DFT results

Rh3ZnAl2 [P-3m1]; r2SCAN; compression modulus 210 GPa
ScAlAs2 [P3m1]; PET-MAD-S 1.6 (machine-learned potential); compression modulus 62 GPa
CsLaO2 [P-3m1]; r2SCAN+rVV10; compression modulus 39 GPa
Al3Ag [Pm-3m]; PET-OMAD-S (machine-learned potential); compression modulus 91 GPa
LaAuAs2 [P21/m]; r2SCAN; compression modulus 83 GPa
β-MnNi; r2SCAN; compression modulus 152 GPa
BiCoO3 [R-3]; r2SCAN+rVV10; compression modulus 51 GPa
C15 ZrV2 [Fd-3m]; PBEsol; compression modulus 152 GPa [expt.: bulk modulus 135.1 GPa (resonant ultrasound spectroscopy)]